{"formula": "Li2RuCuAs2", "sg": "P-4m2", "case": "no spin", "xc": "r²SCAN+rVV10", "ΔH_f [eV/atom]": -0.39}
{"formula": "Ca2Hf2Ge2O", "sg": "I4/mmm", "xc": "r²SCAN", "max. atomic moment [μ_B]": 0.07, "saturation magnetization [T]": 0.04, "unsigned degree of spin polarisation at E_F [%]": 29, "ferromagnetic stabilization energy relative to the lowest competing magnetic order [meV per magnetic atom]": 5}
{"formula": "ordered Ga0.5Al0.5P", "sg": "P-4m2, No. 115", "case": "+2.4% isotropic strain within the (110) plane", "xc": "GGA-PBEsol", "hole effective mass m_h* harmonically averaged over directions [m_0]": 0.254, "isotropic shear modulus μ (Hill approximation) [GPa]": 48.21, "E_Hill [GPa]": 119.9, "E_strain [meV/atom]": 8.816, "Voigt-Reuss-Hill Poisson ratio ν_VRH": 0.243}
{"formula": "hexagonal molybdenum monophosphide", "xc": "PET-OMAD-S (machine-learned potential)", "B_0 [GPa]": 218, "expt.": "bulk modulus 213 GPa (WC-type hexagonal, powder, 300 K, high-pressure synchrotron XRD)"}
{"formula": "Cs6O2Te", "sg": "P-31m, No. 162", "xc": "r²SCAN+rVV10", "ΔH_f [eV/atom]": -1.20}
{"formula": "Al6Ga30N36 doped with strontium", "xc": "VASP (PBE+U)", "trap energy E_T − E_V [eV]": 1.084, "common logarithm of the hole capture coefficient C_h [cm³/s]": -7.60, "T_peak (DLTS) [K]": 503, "radiative electron capture rate constant [10⁻¹³ cm³/s]": 0.113}
{"formula": "Na2TiO3", "sg": "C2/m", "xc": "HSE", "ε_inf": 3.36, "wavenumber of the lowest optical phonon at the Γ point [cm⁻¹]": 62, "highest phonon frequency at Γ with the non-analytical term correction [cm⁻¹]": 871, "birefringence Δn at zero frequency": 6.73, "frequency of the softest polar mode [cm⁻¹]": 62}
{"formula": "La2TcO5", "sg": "P2_1/m, No. 11", "xc": "r²SCAN", "V/N [Å³/atom]": 16.6}
{"formula": "KZnP", "sg": "P6_3/mmc, No. 194", "xc": "r²SCAN", "calculated density [g/cm^3]": 3.10, "decomposition energy (negative if stable) [meV/atom]": -106, "atomisation energy per atom [eV/atom]": 2.50}
{"formula": "BaNdO(BO3)", "sg": "Pmc2_1, No. 26", "xc": "r²SCAN", "remark": "4f moments left out", "magnetic moment [μB/atom]": 0.00}
{"formula": "copper (Cu)", "xc": "GGA-PBEsol", "calculated density [g/cm^3]": 9.318, "mean nearest-neighbour distance [Å]": 2.521, "unit-cell parameter a [Å]": 3.565, "⟨d_NN⟩ (Cu site, 12-fold coordination) [Å]": 2.521, "expt.": "density 8.92 g/cm³ (annealed), a = 3.615 Å (fcc)"}
{"formula": "Gd3TiBi5", "sg": "P6_3/mcm, No. 193", "xc": "r²SCAN+rVV10", "ΔH_f [eV/atom]": -0.77}
{"formula": "CdHgZnTe3", "sg": "P3m1, No. 156", "xc": "GGA-PBEsol", "B_0 [GPa]": 44}
{"formula": "KCuMnTe2", "sg": "I-4m2", "xc": "r²SCAN", "max. atomic moment [μ_B]": 4.18, "saturation magnetization [T]": 0.00, "ferromagnetic stabilization energy relative to the lowest competing magnetic order [meV per magnetic atom]": -120}
{"formula": "(S2F3)(AsF6)", "sg": "P21", "xc": "r²SCAN+D4", "calculated density [g/cm^3]": 2.80, "decomposition energy (negative if stable) [meV/atom]": 81}
{"formula": "CsLa2CuSe4", "sg": "Cmcm, No. 63", "xc": "r²SCAN", "magnetic moment [μB/atom]": 0.00}